DFT results

* F-43m ZnTe(111)B covered by P63mc CdSe(0001)A: r²SCAN+rVV10 with HSE06 band edges valence-band edge of CdSe above that of ZnTe -0.73 eV, conduction-band edge of CdSe above that of ZnTe -1.30 eV; vs experimental value: the interface of ZnTe with CdSe: valence band offset 0.7 eV (ZnTe's edge is the higher, derived from conduction offset and gaps), conduction band offset 1.35 eV (ZnTe's edge is the higher, film)
* intermetallic BaMg2In3 (Cmcm, No. 63): r2SCAN spectral extent of optical hyperbolicity 0.00 eV, mean interband ε″ (800–2500 nm) 38
* V2O5 (vanadium oxide) (Cc, No. 9), p-type conduction: r²SCAN+SOC S at carrier concentration 1e+18 cm⁻³ and T = 900 K 800 uV/K, S at carrier concentration 1e+19 cm⁻³ and T = 900 K 602 uV/K, S at carrier concentration 1e+20 cm⁻³ and T = 900 K 404 uV/K, S at carrier concentration 1e+21 cm⁻³ and T = 900 K 208 uV/K
* Ta5Mn3 (P4/mmm): r2SCAN shear modulus 115 GPa, Young's modulus of elasticity 298 GPa, Poisson's ratio σ 0.29, volumetric mass density 14.7 g/cm^3, bulk modulus under hydrostatic loading 240 GPa, A^U 0.22
* zincblende MgS, Cu-on-Mg substitution (Cu_Mg), defect formation energy minimized over growth conditions: r²SCAN with HSE06 band edges formation energy at the VBM for charge state +1 0.26 eV, formation energy at the VBM for charge state 0 0.95 eV, formation energy at the VBM for charge state -1 3.05 eV
* GaSiAsSe (P-6m2): full matrix elements in PBEsol, on HSE06's bands hole mobility calculated with full matrix elements 310 cm2/V·s
* CuPtGaO4 (Imma): HSE06+SOC intrinsic S at T = 900 K (DOS scattering model) -781 uV/K
* VMoAl (Cmcm): r2SCAN plasma energy 4.63 eV, Fermi velocity vF (rms) 5.29 ×10⁵ m/s, ρλ 12.6 ×10⁻¹⁶ Ω m², lowest plasma frequency ωp 3.73 eV, largest principal plasma frequency 5.84 eV, ρ0λ along the best axis 8.37 ×10⁻¹⁶ Ω m²
* C6H6BrClKNO3S (P21/c, No. 14): r²SCAN+rVV10 energy above the convex hull 347 meV atom⁻¹, cohesive energy per atom 4.45 eV atom⁻¹, volumetric mass density 2.16 g/cm^3
* Cu5As2 (Ibam): r2SCAN V/N 13.4 Å³ per atom; vs experimental value: volume 13.57 Å³/atom (diffraction)
* HfSn3O8 (hafnium tin oxide) (C222, No. 21): PBEsol V/N 13.8 Å³ per atom
* intermetallic Y4ZrRh5 (P4/mmm, No. 123), (110)-oriented surface: r2SCAN workfunction 3.60 eV